Simulation summary

## Ga2AlN3 [Cmc21]
HSE06 results
highest vibration at Γ, without the longitudinal shift, in HSE06: 724 cm⁻¹
strength of the strongest infrared line in HSE06: 1657 km/mol per formula unit
strength per volume of all the infrared lines in HSE06: 86.58 km/mol per Å³
share of the strongest infrared line in the strength of all, in HSE06: 29 %

## SnS2 [Ibam]
HSE06+D3 results
highest vibration at Γ, without the longitudinal shift, in HSE06: 415 cm⁻¹
share of the strongest infrared line in the strength of all, in HSE06: 68 %
strength of the strongest infrared line in HSE06: 490 km/mol per formula unit
strength per volume of all the infrared lines in HSE06: 8.82 km/mol per Å³
frequency of the strongest infrared line in HSE06: 301 cm⁻¹
measured: SnS2 (P-3m1): highest zone-centre phonon = 339 cm⁻¹ (single crystal, room-temperature far-infrared reflectivity)